{"formula": "pyrite-type NiSe₂", "case": "double counting: fixed, kelvin: 600", "xc": "PBEsol+DMFT at 600 K with a fixed double counting", "electronic heat capacity coefficient by DMFT [mJ/(mol K²)]": 9.3, "experimental value": "NiSe2 (Pa-3): Sommerfeld coefficient 8.49 mJ/(mol K²) (by heat capacity)"}